First-principles data

formula, symmetry, case, method, entropy at 298.15 K [J/(mol K)], observed
InKS2, "R3m, No. 160", -, PET-OMAD-S (machine-learned potential), 136.16, -
ordered LaP0.5As0.5, "R-3m, No. 166", -, r2SCAN, 73.30, -
hcp Fe, -, -, r2SCAN, 23.03, "Fe (Im-3m): standard entropy 6.49 cal/(mol K) (298 K, low-temperature calorimetry)"
SrAgO2, P4/mmm, -, PBEsol, 117.32, -
alpha-quartz SiO2, P3221, at 1.5 GPa, PBEsol, 42.99, "SiO2 (α-quartz, P3121) at ambient pressure: standard entropy 41 J/(mol K)"
AlHfC2, "P4/mmm, No. 123", -, PBEsol, 81.16, -
AlN, -, -, PBEsol, 20.90, "standard entropy 20.2 J/(mol K) (298.15 K, evaluated compilation)"
PtMo, "P4/mmm, No. 123", -, PET-OMAD-S (machine-learned potential), 69.98, -
t-ZrO2, -, at a pressure of 5 GPa, r2SCAN, 51.87, "ZrO2 (monoclinic, P21/c) at ambient pressure: standard entropy 50.6 J/(mol K) (298 K)"
GaIn2N3, "P-3m1, No. 164", -, PBEsol, 142.08, -
ScTe, P-6m2, -, r2SCAN, 75.82, -
InTi2, "P6_3/mmc, No. 194", -, PBEsol, 100.53, -
ZrSiC2, "P6_3mc, No. 186", -, PBEsol, 63.48, -
In2Co, "P4/mmm, No. 123", -, PBEsol, 115.77, -
wurtzite SiC, -, wurtzite starting geometry, PET-OMAD-S (machine-learned potential), 17.206, SiC (phase not stated): standard entropy 16.6 J/(mol K) (298 K)
Ti2MoNi, P4/mmm, -, r2SCAN, 123.00, -